The first electron affinity is 0.33 eV for tantalum (Ta), 0.82 eV for tungsten (W), 0.060 eV for rhenium (Re), 1.08 eV for osmium (Os), 1.56 eV for iridium (Ir) and 2.13 eV for platinum (Pt).